DFT results

When triclinic K₆(CO₃)₂(O₂) (P1) is calculated with r²SCAN, the density is 2.40 g/cm³, the energy above competing phases is 28 meV/atom and the cohesive energy is 4.39 eV/atom. When trigonal AlTaCN (P3m1) is calculated with LAK, the density of states within about 0.2 eV of the Fermi level is 0.410 states/eV per atom and the mean Fermi velocity is 2.761 10⁵ m/s. We ran r²SCAN on the orthorhombic HfPd (010) surface (Cmcm) and found that its work function is 4.05 eV. When cubic TmRh₃B (Pm3̄m) is calculated with GGA-PBE (remark: 4f moments left out), the magnetic moment is 0.00 μB per atom. Experimentally, TmRh3B (Pm-3m) has a saturation moment per atom of 1.16 μB (polycrystal, magnetization at 2 K in 120 kOe).